Computed values

According to r2SCAN and HSE06, CuO₉P₃ [Cc] has a C44 of 50.6 GPa, a C55 of 54.5 GPa, a C66 of 65.0 GPa, a C15 of -15.0 GPa, a C25 of 1.3 GPa and a C35 of -3.6 GPa. At the r²SCAN level, Ni3Pt2 [P-1] shows a C44 of 107 GPa, a C55 of 87.6 GPa, a C66 of 85.7 GPa, a C14 of 11.3 GPa, a C15 of -9.7 GPa and a C16 of 25.2 GPa. At the r²SCAN level, B₆CoCr₉ [I4/m] shows a C11 of 452 GPa, a C12 of 50.8 GPa, a C13 of 108 GPa, a C33 of 420 GPa, a C44 of 211 GPa and a C66 of 198 GPa. At the r²SCAN level, AlCu₂S₃ [Imm2] shows a C44 of 44.5 GPa, a C55 of 43.0 GPa and a C66 of 16.6 GPa. According to r²SCAN, Ag₃Cu₂Zn₄ [C2/m] has a C46 of -2.3 GPa. At the r²SCAN level, B₄Mn₃Mo₃ [Amm2] shows a C11 of 458 GPa, a C12 of 171 GPa, a C13 of 146 GPa, a C22 of 503 GPa, a C23 of 113 GPa and a C33 of 436 GPa. At the r²SCAN level, Bi₆O₂₀SrV₄ [P1̄] shows a C45 of 7.9 GPa, a C46 of 3.5 GPa and a C56 of 6.8 GPa. According to r²SCAN, Lu3TlC [Pm-3m] has a C11 of 214 GPa, a C12 of 34.2 GPa and a C44 of 77.1 GPa. At the r²SCAN level, CaIrGe3 [I4mm] shows a C11 of 155 GPa, a C12 of 56.4 GPa, a C13 of 76.1 GPa, a C33 of 165 GPa, a C44 of 34.4 GPa and a C66 of 34.6 GPa. At the r²SCAN level, Cu₂GaSSe₂ [Cc] shows a C46 of -8.3 GPa. According to r²SCAN, OTiZr₃ [Pm3̄m] has a C11 of 225 GPa, a C12 of 95.0 GPa and a C44 of 82.3 GPa. At the r²SCAN level, Co₆SnY₁₂ [Im3̄] shows a C11 of 104 GPa, a C12 of 31.3 GPa and a C44 of 34.3 GPa. According to r2SCAN+rVV10, K₅Te₃ [I4/m] has a C16 of 0.2 GPa. According to r²SCAN, La3Ru2Ga3 [C2/m] has a C44 of 30.8 GPa, a C55 of 13.8 GPa, a C66 of 51.9 GPa, a C15 of 3.4 GPa, a C25 of -2.7 GPa and a C35 of -4.4 GPa. At the r²SCAN level, As₃Pd₄SnSr₂ [P4̄m2] shows a C11 of 121 GPa, a C12 of 58.6 GPa, a C13 of 85.7 GPa, a C33 of 129 GPa, a C44 of 30.6 GPa and a C66 of 25.9 GPa. At the r²SCAN level, Ni₂Si₄Ti₃ [C2/m] shows a C46 of -12.4 GPa. At the r2SCAN+rVV10 level, C₁₄H₁₃N₅OZn [P1̄] shows a C44 of 4.7 GPa, a C55 of 5.2 GPa, a C66 of 7.3 GPa, a C14 of -0.1 GPa, a C15 of 0.0 GPa and a C16 of 2.5 GPa. According to r2SCAN+U+rVV10, Cl₂Fe₅O₁₈Te₆ [P1] has a C11 of 141 GPa, a C12 of 48.8 GPa, a C13 of 53.8 GPa, a C22 of 109 GPa, a C23 of 37.9 GPa and a C33 of 129 GPa. At the r2SCAN+rVV10 level, LaRb₃Te₆Y₂ [C2/m] shows a C11 of 57.2 GPa, a C12 of 16.3 GPa, a C13 of 19.7 GPa, a C22 of 57.3 GPa, a C23 of 19.8 GPa and a C33 of 48.9 GPa. At the r²SCAN level, Ti4ZnBi [Cmmm] shows a C44 of 99.0 GPa, a C55 of 2.2 GPa and a C66 of 83.0 GPa. According to r²SCAN, H₉K₂Mn [P6̄2m] has a C11 of 33.8 GPa, a C12 of 17.2 GPa, a C13 of 13.6 GPa, a C33 of 32.0 GPa and a C44 of 10.8 GPa. According to r2SCAN+rVV10, h-boron nitride has a C11 of 924 GPa, a C12 of 204 GPa, a C13 of -3.5 GPa, a C33 of 37.2 GPa and a C44 of 3.9 GPa. When it is measured, the C11 is 811 GPa (hexagonal layered, inelastic x-ray scattering), the C12 is 150 GPa (hexagonal, pyrolytic), the C33 is 27 GPa (hexagonal layered, inelastic x-ray scattering) and the C44 is 7.7 GPa (hexagonal layered, inelastic x-ray scattering). At the r²SCAN level, Ga₂Sn₂Y₃ [Immm] shows a C11 of 150 GPa, a C12 of 50.8 GPa, a C13 of 37.7 GPa, a C22 of 109 GPa, a C23 of 32.4 GPa and a C33 of 163 GPa. According to r2SCAN+rVV10, Nb₂Se₆V [P1̄] has a C45 of -0.4 GPa, a C46 of 0.6 GPa and a C56 of -17.2 GPa. According to r2SCAN+U+rVV10, CrF₆O₂Sb [P1̄] has a C11 of 33.4 GPa, a C12 of 14.6 GPa, a C13 of 10.6 GPa, a C22 of 53.6 GPa, a C23 of 11.2 GPa and a C33 of 53.8 GPa. At the r²SCAN level, Ga7AlO12 [P-1] shows a C11 of 311 GPa, a C12 of 108 GPa, a C13 of 147 GPa, a C22 of 295 GPa, a C23 of 147 GPa and a C33 of 268 GPa. At the r²SCAN level, FeIr₅ [Cmmm] shows a C44 of 231 GPa, a C55 of 230 GPa and a C66 of 232 GPa. At the r²SCAN level, As₄HfNi₂Pd₂TiZr [Pm] shows a C44 of 70.5 GPa, a C55 of 47.9 GPa, a C66 of 70.9 GPa, a C15 of 3.6 GPa, a C25 of 1.5 GPa and a C35 of 3.8 GPa. According to r²SCAN, PdZnAl4 [I41/amd] has a C11 of 149 GPa, a C12 of 75.0 GPa, a C13 of 76.7 GPa, a C33 of 149 GPa, a C44 of 59.2 GPa and a C66 of 59.8 GPa. According to r2SCAN+U, B₂O₁₀V₅ [P2₁2₁2] has a C11 of 312 GPa, a C12 of 99.3 GPa, a C13 of 112 GPa, a C22 of 248 GPa, a C23 of 69.9 GPa and a C33 of 249 GPa. At the r2SCAN+U level, CrNO₅Ta₂ [P1] shows a C44 of 118 GPa, a C55 of 118 GPa, a C66 of 221 GPa, a C14 of 0.2 GPa, a C15 of -2.2 GPa and a C16 of -0.7 GPa. At the r²SCAN level, Hf2Cu3Au [P4mm] shows a C11 of 170 GPa, a C12 of 154 GPa, a C13 of 125 GPa, a C33 of 237 GPa, a C44 of 60.7 GPa and a C66 of 113 GPa.